We ran PBEsol on Cu2RhPt (I4/mmm) and found that its bulk modulus is 223 GPa.
We ran PBE on full-Heusler Sr2AuBi and found that its calculated least direct gap is 0.41 eV.
When MnRu2Al (I4/mmm) is calculated with HSE06, the largest spin moment on one atom is 3.506 μB.
When GaI2Br (C2/m) is calculated with optB86b-vdW, the density is 4.22 g/cm³ and the energy above competing phases is 15 meV/atom.
We ran HSE06 on zircon-type ScPO4 (I41/amd) and found that its calculated band gap is 6.70 eV. As measured, ScPO4 (I41/amd) has an optical gap of 7.5 eV (powder, exciton peak in VUV luminescence excitation spectrum).
When K3PtC2 (P-31m) is calculated with r2SCAN, the highest vibration at Γ, without the longitudinal shift is 1805 cm⁻¹, the lowest optical vibration is 26 cm⁻¹ and the root-mean-square frequency of the vibrations is 485 cm⁻¹.
We ran r2SCAN on B2O3-I and found that its shear modulus is 51 GPa and its Young's modulus is 114 GPa. Experimentally, B2O3 (amorphous) has a Young's modulus of 17 GPa. Experimentally, B2O3 (amorphous, glass) has a shear modulus of 6.7 GPa (ultrasonic).
We ran LDA on diamond (C) and found that its calculated band gap is 4.31 eV. Experiment gives it a band gap of 5.6 eV (diamond, 300 K).
When 4H-SiC is calculated with PBEsol, the lowest optical phonon at the zone centre (negative if imaginary) is 188.6 cm⁻¹ and the mean electronic relative permittivity is 7.180. Measurements on it find an electronic permittivity of 6.78 (4-layer polytype, along c, fit to measured refractive indices).
We ran PBEsol on ZrWN (P3m1) and found that its volume is 13.7 Å³ per atom.
When α-GeTe (R3m) (-1% biaxial strain in the (0001) plane) is calculated with PBEsol, the transverse speed of sound in a polycrystal is 2.332 km/s and the elastic Debye temperature is 258.8 K. Measurements on unstrained GeTe (R3m) find a transverse speed of sound of 1.8 km/s (polycrystal, resonant ultrasound spectroscopy). Measurements on unstrained GeTe (trigonal, distorted NaCl, R3m) find a Debye temperature of 205 K (calorimetric, 3-D Debye fit to heat capacity, 50 K to room temperature).
We ran r2SCAN+rVV10 on SnGeF4 (P21) and found that its change of the mean refractive index with pressure is 36.73 10⁻³ per GPa, its largest stress-optic coefficient is 18.1 per TPa, its largest acousto-optic figure of merit for longitudinal sound is 48.48 10⁻¹⁵ s³/kg and its largest Brillouin figure n⁷p²/ρv is 537.3 10⁻⁹ m² s/kg.